Computed values

Task: estimate the DFT (r2SCAN) result for AgCuF6 (P312).
Answer: ΔEf -1.40 eV per atom

Q: What does HSE06+D3 give for Mn3SeS2 (I4/mmm)?
A: The atomic volume is 17.6 A^3/atom.

In the lab, Al0.5In0.5P (alloy, F-43m) shows a smallest direct gap of 2.61 eV (film, 6e+17 carriers per cm³, p-type cladding layer in laser structure, photoreflectance).
Task: estimate the vdW-DF-C09 result for InAlP2 (P-4m2).
Answer: calculated lowest direct band-gap energy E_dir 1.766 eV

When Ru (P63/mmc) at ambient pressure is measured, a = 2.706, c = 4.281 Å (single crystal, 293 K, X-ray diffraction) and the density is 12.45 g/cm³ (wrought metal).
Q: What does DFT-PBEsol give for hcp Ru (P63/mmc) (at 3 GPa)?
A: The lattice parameter a is 2.681 Å, the lattice constant c is 4.238 Å, the D_calc is 12.72 g cm⁻³, the mean nearest-neighbour distance is 2.624 Å, the shortest Ru–neighbor distance in the first coordination shell is 2.624 Å and the maximum distance from Ru to its first-shell neighbors is 2.681 Å.

Q: What does DFT (r2SCAN) give for Zr2SnB2 (P-6m2)?
A: The atomic volume is 15.1 A^3/atom.

Q: What does hybrid DFT (HSE06) give for Cs2HgSnTe4 (I-42m)?
A: The calculated E_gap is 1.34 eV.

Task: estimate the PBEsol, Reuss's bound at 300 K result for Sr3Mg3CuHg2 (P-62m).
Answer: Reuss lower bound on the bulk modulus at room temperature from GGA-PBEsol 32.1 GPa

Task: estimate the DFT-PBE result for YCu4Al8 (I4/mmm).
Answer: ΔEf -0.31 eV per atom

Task: estimate the PBEsol+DMFT at 600 K, paramagnetic result for KRhO3 (Pm-3m) (double counting: following, kelvin: 600).
Answer: energy gap from paramagnetic DMFT 0.0 eV, DMFT mass enhancement 1.4, Sommerfeld constant per formula unit calculated within DMFT 29.7 mJ/(mol K²), largest PM-state long-lived site magnetic moment along one axis calculated with DMFT 0.6 μ_B and maximum root-mean-square z component of the instantaneous local moment in DMFT 1.58 μ_B

Experimentally, unstrained LaS (Fm-3m) has a volume of 24.24 Å³/atom (diffraction).
Task: estimate the PBE+D3(BJ) result for rock-salt LaS (Fm-3m) (+2% biaxial strain in the (001) plane).
Answer: atomic volume 25.5 A^3/atom

Task: estimate the r2SCAN+U result for Sr2FeCrO6 (C2/m).
Answer: D_calc 5.48 g cm⁻³, decomposition energy (negative if stable) 70 meV/atom and total DOS at the Fermi energy 0.08 per eV per atom

Task: estimate the DFT-PBEsol result for CrB-type calcium monosilicide (-0.8% biaxial strain in the (001) plane).
Answer: lowest optical phonon frequency at Γ (imaginary shown as negative) 156.4 cm⁻¹, EPC constant λ 0.251 and electron mean free path λ (300 K) 8.722 nm

Task: estimate the WC result for Sn2CGe (R3m).
Answer: density of states N(E) averaged over approximately EF ± 0.2 eV 0.184 states/eV per atom

Task: estimate the rVV10 result for ScSnGeSbS5 (P3m1).
Answer: ΔEf -0.86 eV per atom

Q: What does PET-MAD-S 1.6+D3(BJ) (machine-learned potential) give for a 2D sheet of BiSbTe3 (P2/m) (2 layers)?
A: The cleaving energy is 0.33 J/m^2.

Q: What does r2SCAN+rVV10 give for LiBe2F5 (C2/c)?
A: The ΔEf is -3.43 eV per atom.

Task: estimate the an independent-particle absorption spectrum (r2SCAN+rVV10, shifted to HSE06's gap) result for KCu3Te2 (C2/m).
Answer: birefringence at 589 nm 0.518, refractive index at a wavelength of 589 nm 3.47 and calculated energy of the absorption threshold above the fundamental gap 0.45 eV

Q: What does DFT-PBE give for D022 vanadium trialuminide (I4/mmm)?
A: The density of states N(E) averaged over approximately EF ± 0.2 eV is 0.211 states/eV per atom and the mean magnitude of the group velocity on the Fermi surface is 2.121 10⁵ m/s.

Q: What does DFT (r2SCAN) give for GdAu2Si2 (I4/mmm)?
A: The compression modulus is 125 GPa.

Q: What does DFT-PBEsol give for B2PSb (P-4m2) (remark: without LO-TO splitting)?
A: The ω_max(Γ) is 704 cm⁻¹.

Experimentally, LiSrSb (Pnma) has a volume of 27.29 Å³/atom (diffraction).
Task: estimate the DFT (LDA) result for LiSrSb (P-6m2).
Answer: atomic volume 26.7 A^3/atom

Q: What does MACE-MPA-0+D3(BJ) (machine-learned potential) give for a sheet of CeZrO2S2 (R3m) (1 layer)?
A: The cleaving energy is 0.29 J/m^2.

Task: estimate the DFT-PBE result for Ba3SiO4I2 (P-1).
Answer: D_calc 4.60 g cm⁻³, decomposition energy (negative if stable) 16 meV/atom and atomisation energy per atom 5.18 eV per atom

Task: estimate the DFT (r2SCAN) result for EuNiAl4 (Cmcm).
Answer: ΔEf -0.49 eV per atom

Task: estimate the DFT (r2SCAN) result for U3SnN (Pm-3m).
Answer: ΔEf -0.64 eV per atom

Task: estimate the r2SCAN+rVV10 result for CoGaS3 (Cmc21).
Answer: D_calc 3.64 g cm⁻³, decomposition energy (negative if stable) 189 meV/atom and atomisation energy per atom 3.94 eV per atom

Q: What does DFT (r2SCAN) give for NaSbF6 (Fm-3m) (at 1.5 GPa) (remark: doubtful)?
A: The volume change is -4.369 %.

Experiment gives BaTiO3 (P4mm) a density of 6.08 g/cm³.
Q: What does DFT (r2SCAN) give for BaTiO3 (P63mc)?
A: The D_calc is 5.67 g cm⁻³ and the atomisation energy per atom is 6.43 eV per atom.

Q: What does a calculation of effective masses (r2SCAN on HSE06's structure, without spin-orbit coupling) give for K2NiF4-type dibarium stannate?
A: The ⟨mh*⟩ is 2.19 m_0, the DOS effective mass of electrons mde is 0.40 m_0, the electron effective mass in the lightest direction is 0.40 m_0, the heaviest principal electron mass is 0.42 m_0, the energy of the next band above the CBM at the same k-point, relative to the CBM is 1.29 eV and the DOS effective mass md* for holes is 5.69 m_0.

Task: estimate the DFT (r2SCAN) result for Ti3Fe9Si4 (I4/mmm).
Answer: magnetic moment per atom 0.25 Bohr magnetons per atom

Task: estimate the r2SCAN+rVV10 result for antiperovskite Sc3InB.
Answer: D_calc 4.25 g cm⁻³, decomposition energy (negative if stable) 87 meV/atom, atomisation energy per atom 4.81 eV per atom and total DOS at the Fermi energy 0.83 per eV per atom

Q: What does DFT-PBEsol give for MgZn3O4 (Pm-3m)?
A: The ΔEf is -1.72 eV per atom.